Formula & Symmetry & Case & Theory & Remark & Result & expt. \\
\hline
μ-Mo$_6$Co$_7$ & - & - & r²SCAN & - & states at the Fermi level per eV per atom of its element (Mo 4d) 0.79; states at the Fermi level per eV per atom of its element (Co 3d) 0.80 & - \\
S4 V1 W1 & Cm, monoclinic & - & r2SCAN+D3(BJ) & - & volume 17.4 Å³ per atom & - \\
V2CoRh6 & Fmmm & - & r²SCAN & - & magnetic moment 0.13 μB per atom & - \\
N3 Sr2 V1 & C2/c, monoclinic & CB electrons & r2SCAN+SOC & - & Seebeck coefficient at 900 K (doping 1e+18 per cm³) -676 μV/K; Seebeck coefficient at 900 K (doping 1e+19 per cm³) -478 μV/K; Seebeck coefficient at 900 K (doping 1e+20 per cm³) -283 μV/K; Seebeck coefficient at 900 K (doping 1e+21 per cm³) -110 μV/K & - \\
Er2H2IBr3 & P3m1 & - & HSE & 4f levels left out & calculated band gap 4.11 eV & - \\
cubic SrF$_2$(110)/β-YSF(10$\bar{1}$0) interface, fit 2 & - & - & r2SCAN+rVV10 & - & work of separation 0.503 J/m²; shortest distance across 2.33 Å; interface dipole -1.19 eV & - \\
K2 O4 W1 & C2/m, monoclinic & - & r²SCAN & - & lattice constant a 12.377 Å; lattice constant b 6.088 Å; lattice constant c 7.536 Å; cell angle β 115.78 degrees & a = 12.39, b = 6.105, c = 7.56 Å (crystal structure determination, on the paper's own axes) \\
Cl7 Hg2 Rb3 & I4/mmm, tetragonal & - & r2SCAN+rVV10 & - & formation energy -1.58 eV per atom & - \\
Sc2O2Te & I4/mmm & electrons & r2SCAN+SOC & The undoped crystal's own electrons and holes change the coefficient by 10 μV/K or more up to 10¹⁸ per cm³ at 300 K, up to 10²⁰ at 600 K and up to 10²⁰ at 900 K, and the second set's often at heavier doping and lower temperature too. Those values, of which some even have their sign reversed, hang on the gap, and on giving electrons and holes the same relaxation time. r2SCAN usually makes a gap too narrow. HSE06 gives these bands a gap of 0.55 eV & Seebeck coefficient at 300 K (doping 1e+18 per cm³) -533 μV/K; Seebeck coefficient at 300 K (doping 1e+19 per cm³) -422 μV/K; Seebeck coefficient at 300 K (doping 1e+20 per cm³) -225 μV/K; Seebeck coefficient at 300 K (doping 1e+21 per cm³) -52 μV/K & - \\
Cd2Mn3SSe4 & R3m & - & r²SCAN & not the ground state & formation energy -0.86 eV per atom & - \\
In2 Mg1 Te4 & I$\bar{4}$, tetragonal & - & HSE06+SOC & - & undoped Seebeck coefficient with scattering by density of states (900 K) -863 μV/K & - \\
Ag1 Cu4 Ho1 & F$\bar{4}$3m, cubic & - & r²SCAN & - & electrons per atom (filled shells, Ho 5d) 2.6; band centre from the Fermi level (filled shells, Ho 5d) -2.73 eV; electrons per atom (filled shells, Cu 3d) 9.7; band centre from the Fermi level (filled shells, Cu 3d) -3.13 eV; electrons per atom (filled shells, Ag 4d) 9.8; band centre from the Fermi level (filled shells, Ag 4d) -5.14 eV & - \\
SrBiO3 & R3 & - & r²SCAN & signs depend on the cell's orientation & piezoelectric stress coefficient (e11) -0.30 C/m²; piezoelectric stress coefficient (e14) 0.46 C/m²; piezoelectric stress coefficient (e15) -0.05 C/m²; piezoelectric stress coefficient (e22) 1.05 C/m²; piezoelectric stress coefficient (e31) 0.43 C/m²; piezoelectric stress coefficient (e33) 0.50 C/m² & - \\
C6H15NO8 & P21 & - & r2SCAN+rVV10 & - & bulk over shear modulus 2.35; longitudinal sound speed 4.85 km/s; transverse sound speed 2.52 km/s; mean sound speed 2.82 km/s; Debye temperature 422 K; minimum lattice thermal conductivity 1.4 W/(m K) & - \\
SrSi2O5 & C2/c & - & r²SCAN & - & electrons' distance to the next band at their edge 1.28 eV; holes' least distance to the next band, among the states near their edge 0.00 eV; hole mass in the lightest direction 3.47 mₑ; hole mass in the heaviest direction 7.81 mₑ; distance from the holes' edge to the other spin's 0.00 eV; holes' distance to the next band at their edge 0.15 eV & - \\
Lu2 O7 Sn2 & Fd$\bar{3}$m, cubic & temperature: 300 & Boltzmann equation in PET-MAD, on a structure that the potential relaxed and DFT didn't & - & mean lattice thermal conductivity at 300 K by the Boltzmann equation in a learned potential 3.13 W/(m K); lattice thermal conductivity in its best direction at 300 K by the Boltzmann equation in a learned potential 3.13 W/(m K); lattice thermal conductivity in its worst direction at 300 K by the Boltzmann equation in a learned potential 3.13 W/(m K); ratio of the best direction's lattice thermal conductivity to the worst's at 300 K by the Boltzmann equation in a learned potential 1.00; mean lattice thermal conductivity with one isotope of each element at 300 K by the Boltzmann equation in a learned potential 3.14 W/(m K); mean width of the phonons, as a share of their frequency, at 300 K by the Boltzmann equation in a learned potential 3.46 % & - \\